DFT results

When CaGaTl (P-6m2, no. 187) is calculated with PBE, the formation energy is -0.37 eV/atom.
We ran r2SCAN on C4F12Na13 (P4/mmm, no. 123) and found that its magnetic moment is 0.00 μB/atom.
We ran r2SCAN on La5NS4 (R-3m, no. 166) and found that its plasma energy in r2SCAN is 4.49 eV, its resistivity at 300 K of a square wire 8 nm wide in r2SCAN is 42.9 μΩ cm, its phonon-limited resistivity at 77 K by Ziman's formula in r2SCAN is 4.53 μΩ cm, its rise of the phonon-limited resistivity with temperature at 300 K is 0.36 % per K, its Drude lifetime of the electrons at 300 K in r2SCAN is 8.6 fs and its ratio of the highest to the lowest resistivity by direction in r2SCAN is 1.14.
When MnO6OsSr2 (C2/c, no. 15) (transition: Curie) is calculated with PBE force theorem, mean field, the mean-field Curie temperature by the force theorem is 692 K.
When Ga2YN3 (I-4m2) is calculated with PBEsol, the lowest optical phonon at the zone centre (negative if imaginary) is 120.4 cm⁻¹, the mean electronic relative permittivity is 6.958 and the long-wavelength refractive index (mean over directions) is 2.638.
We ran PBEsol on α-tantalum metal and found that its lattice constant a is 3.282 Å, its density is 17.00 g/cm³, its mean distance to the nearest neighbour is 2.843 Å and its mean distance from Ta to its 8 nearest neighbours is 2.843 Å. Measurements on it find a = 3.298 Å (bcc, 298 K, X-ray diffraction) and a density of 16.6 g/cm³ (cubic).
We ran r²SCAN+rVV10 on GaLiPo2 (I-42d, no. 122) and found that its calculated band gap is 1.12 eV.
When a sheet of TaS2 (two layers, turned 180°, S over S) is calculated with PBE+D3(BJ), the density of states within about 0.2 eV of the Fermi level is 0.744 states/eV per atom and the binding energy of the two layers is 0.365 J/m².
We ran PBEsol with the coupling to phonons, with spin-orbit coupling on TiAl3-type Pd3Tl (I4/mmm, no. 139) and found that its Sommerfeld coefficient γ, with spin-orbit coupling is 4.11 mJ/(mol K²).
We ran r²SCAN+U+rVV10 on BrFMn (Pmn2_1, no. 31) and found that its largest atomic moment is 4.26 μB, its magnetisation is 0.00 T and its lead of parallel spins over the best other order is -11.1 meV per magnetic atom.
When NiO5PPd (C2/c, no. 15) is calculated with r²SCAN+U, the largest atomic moment is 1.71 μB, the magnetisation is 0.00 T and the lead of parallel spins over the best other order is -9.9 meV per magnetic atom.
We ran PET-OMAD-S (machine-learned potential) on rock-salt ScAs (Fm-3m) (at 5 GPa) and found that its volume is 18.8 Å³/atom. Experiment gives ScAs (Fm-3m) at ambient pressure a volume of 20.39 Å³/atom (diffraction).
We ran PBEsol on the (100) surface of CGe4Si5 (Imm2, no. 44) (5.6 Å thin film) and found that its work function is 4.71 eV.
We ran r2SCAN on K2NiF4-type O4Sr2V (ε_biax = +0.75% in the (110) plane) and found that its lattice constant a is 3.805 Å, its lattice constant c is 12.83 Å, its density is 5.190 g/cm³, its mean distance to the nearest neighbour is 2.111 Å, its shortest distance from V to its first shell of neighbours is 1.902 Å and its longest distance from V to its first shell of neighbours is 2.014 Å. Measurements on unstrained O4Sr2V (I4/mmm) find a = 3.837, c = 12.543 Å (powder, 280 K, high-resolution synchrotron XRD).
We ran r2SCAN on Ca4CoO5 (R-3m, no. 166) (remark: the magnetic order is undecided) and found that its largest atomic moment is 2.59 μB.
We ran r2SCAN on Mg2PtSb (F-43m, no. 216) and found that its density is 7.91 g/cm³, its energy above competing phases is 475 meV/atom, its cohesive energy is 3.15 eV/atom and its states at Fermi level is 0.72 per eV per atom.
When rock-salt SrSe (Fm-3m) is calculated with revPBE, the calculated smallest direct gap is 2.874 eV. When it is measured, the smallest direct gap is 4.47 eV (NaCl type, single crystal, 2 K, direct gap at X point).
When KPdTlAs2 (Cmcm) is calculated with r²SCAN+rVV10 (remark: without LO-TO splitting), the highest zone-center phonon is 276 cm-1.
When B2 HgLu is calculated with PBEsol, the bulk modulus is 82 GPa.
When In3Ni2 (P-3m1, no. 164) is calculated with PBEsol, the formation energy is -0.20 eV/atom. Experiment gives it a formation enthalpy of -103.6 kJ/mol (298.15 K, experimental value quoted from Schmid).
When half-Heusler GeNiTi (F-43m, no. 216) is calculated with r2SCAN, the hole mass (harmonic mean over directions) is 0.803 m_e.
We ran r²SCAN+U on Mn2NbMoO6 (R3) and found that its largest atomic moment is 4.17 μB, its magnetisation is 0.69 T and its lead of parallel spins over the best other order is -81 meV per magnetic atom.
We ran PBE on beta-Sn (I41/amd) (+3% biaxial strain in the (001) plane) and found that its lowest optical phonon at the zone centre (negative if imaginary) is 37.10 cm⁻¹.
We ran r²SCAN+U on Co5Cu4O9 (P1, no. 1) and found that its density is 6.50 g/cm³ and its energy above competing phases is 72 meV/atom.